Computed values

According to r2SCAN meta-GGA, HfRu2P2 (I4/mmm) has an E_f of -0.85 eV atom⁻¹. At the r2SCAN meta-GGA level, RhPt₃Ge₂ (No. 26) shows a Drude plasma frequency of 3.15 eV, an RMS Fermi velocity of 4.81 ×10⁵ m/s, a resistivity–mean free path product (ρλ) of 25.6 ×10⁻¹⁶ Ω m², a minimum plasma frequency of 2.45 eV, a ħω_p (max) of 3.79 eV and a resistivity × MFP along the best axis of 18.7 ×10⁻¹⁶ Ω m². According to r2SCAN+U and HSE06, CrWF₆ (No. 148) has an optical permittivity ε_opt of 2.77, an ionic dielectric constant ε_ion of 2.20, a n of 1.66, a n_max − n_min of 0.041, an electronic zero-frequency reflectivity R(0) of 0.062 and a clamped-ion polarisability of 9.14 Å³ per formula unit. At the rev-vdW-DF2 level, chalcopyrite ZnSnP₂ shows an orientation-averaged shear modulus G of 38.9 GPa, an E (polycrystalline average) of 97.8 GPa, a ν_iso of 0.258, an elastic stiffness coefficient c11 of 101 GPa, an elastic stiffness coefficient c12 of 50.6 GPa and an elastic stiffness coefficient c13 of 50.0 GPa. At the r2SCAN meta-GGA level, La₃NiInS₇ (No. 173) (at 600 K) shows a median phonon mean free path for heat conduction of 14 nm, a median heat-carrier speed of 2.1 km/s and a κ-weighted median phonon relaxation time of 6.9 ps. At the r2SCAN meta-GGA level, CdBeO₂ (No. 33) shows a mean longitudinal optical phonon energy of 71 meV. At the r2SCAN+U shifted to the HSE06 gap level, La5Mo2O12 (P1) shows a calculated energy difference ΔE (absorption onset minus band gap) of 0.12 eV, a lowest photon energy with direct absorption coefficient α_dir ≥ 10 μm⁻¹ of 3.51 eV, an α_dir(589 nm) of 1.4 per μm and an ideal solar cell efficiency η (thickness L = 0.5 μm, direct absorption) of 12.3 %. According to DFT (PBEsol), CaFeSb₂ (No. 129) (at 2 GPa) has an a-axis length of 4.236 Å, a lattice parameter c of 9.747 Å, a volumetric mass density of 6.445 g/cm³, a mean nearest-neighbour (NN) spacing of 2.801 Å, a min. Ca–1NN distance of 3.177 Å and a longest Ca–neighbour distance in the first coordination sphere of 3.244 Å. At the HSE06 hybrid DFT level, CsCu₃Ge₄Si₃S₁₂ (No. 218) shows a calculated band gap of 3.09 eV. According to HSE06 hybrid DFT, scheelite-type LuVO₄ has a calculated band gap of 4.18 eV. As measured, LuVO4 (I41/amd) has a band gap of 3.87 eV (luminescence excitation spectra). At the r2SCAN meta-GGA level, CuCrO2 (R-3m) shows a volumetric mass density of 5.66 g/cm³, a decomposition energy ΔE_d (compound minus competing phases) of -47 meV/atom and an E_coh of 5.03 eV atom⁻¹. According to r2SCAN meta-GGA, Ti3SnO8 (P2) has an energy above hull (E_hull) of 23 meV/atom, an E_coh of 6.28 eV atom⁻¹, a volumetric mass density of 5.07 g/cm³ and an energy of formation including the spin-orbit interaction of -2.937 eV atom⁻¹. At the r2SCAN + SOC level, La₂BiO₅ (No. 14) (remark: The undoped crystal's own electrons and holes change the coefficient by 10 μV/K or more up to 10²⁰ per cm³ at 300 K, up to 10²⁰ at 600 K and up to 10²¹ at 900 K, and the second set's often at heavier doping and lower temperature too. Those values, of which some even have their sign reversed, hang on the gap, and on giving electrons and holes the same relaxation time. r2SCAN usually makes a gap too narrow. HSE06 gives these bands a gap of 0.11 eV) shows a thermopower S at room temperature (undoped, direction of third-highest electrical conductivity) of 71 uV/K, a thermopower S at 600 K (undoped, direction of third-highest electrical conductivity) of 97 uV/K and a thermopower S at 900 K (undoped, direction of third-highest electrical conductivity) of 86 uV/K. At the r2SCAN+rVV10 level, Ge₅AsTe₄ (No. 139) shows a volumetric mass density of 6.36 g/cm³, a decomposition energy ΔE_d (compound minus competing phases) of 113 meV/atom, an E_coh of 3.29 eV atom⁻¹ and a DOS at E_F of 0.41 per eV per atom. According to r2SCAN meta-GGA, ZrMnSi (No. 189) has a worst-axis ρ_0λ of 50.4 ×10⁻¹⁶ Ω m² and a transport spin polarisation of 16 %. According to BEEF-vdW, the (100) surface of NaSr3Sb2H (Immm) (11.8 Å film) has a vacuum work function of 3.47 eV. According to r2SCAN meta-GGA, Co₂PtPdSi₂ (No. 99) (+1.5% uniaxial strain along [110]) has an average lateral strain of -0.407 %. According to r2SCAN meta-GGA, Ag₂S₂O₇ (No. 2) has an energy above hull (E_hull) of 0.0 meV/atom, an E_coh of 3.95 eV atom⁻¹ and a volumetric mass density of 4.43 g/cm³. According to r2SCAN+rVV10, CsRbTl₂Te₂ (No. 164) has a hole effective mass in the ab plane of 0.61 m0 and a hole effective mass along c of 0.98 m0. At the r2SCAN meta-GGA level, Ni₅Zn₂B₂ (No. 64) shows an absorption cross section per unit volume of a small sphere in water from 400 to 700 nm of 17 μm²/μm³ and an absorption cross section per unit volume of a small sphere in water from 700 to 1350 nm of 5.0 μm²/μm³. According to r2SCAN+rVV10, C₃H₅NO₂SZn (No. 19) has an energy above hull (E_hull) of 161 meV/atom, an E_coh of 4.40 eV atom⁻¹ and a volumetric mass density of 2.53 g/cm³. According to r2SCAN meta-GGA, Ba₅Ge₃ (No. 130) has a bulk modulus of 25 GPa. According to r2SCAN+U, Sr2MnGaO5 (Ima2) (at 600 K) has a phonon frequency below which 50% of the heat is carried of 61 1/cm and a phonon frequency below which 90% of the heat is carried of 354 1/cm. At the r2SCAN meta-GGA level, Cu₂HgO₄ (No. 88) shows an average linear thermal expansion coefficient at 1000 K of 11.0 ×10⁻⁶ K⁻¹ and an average linear thermal expansion coefficient at 1300 K of 11.1 ×10⁻⁶ K⁻¹.